Simulation summary

Formula, Space group, Case, Method, Average volume per atom [Å³ per atom], measured
YLuP₂O₈, I4̄m2, -, PBEsol, 11.7, -
hcp Hf, P63/mmc, at 4 GPa, revPBE, 22.2, Hf (P63/mmc) at ambient pressure: volume = 22.38 Å³/atom (diffraction)
PbSnF₄, Pmmn, -, r2SCAN+rVV10, 17.4, -
NaAlSiO₄, P1, -, r2SCAN+rVV10, 13.4, "NaAlSiO4 (P32): volume = 13.44 Å³/atom (300 K, diffraction)"
Si5C3, P-43m, -, non-SCC DFTB+LJ (tight binding), 16.1, -
zinc-blende GaSb, -, -, PBEsol, 28.6, -
RuSn2, I4/mcm, -, r2SCAN, 19.6, volume = 19.37 Å³/atom (diffraction)
TiSnF₈, P1̄, -, r2SCAN+rVV10, 12.7, -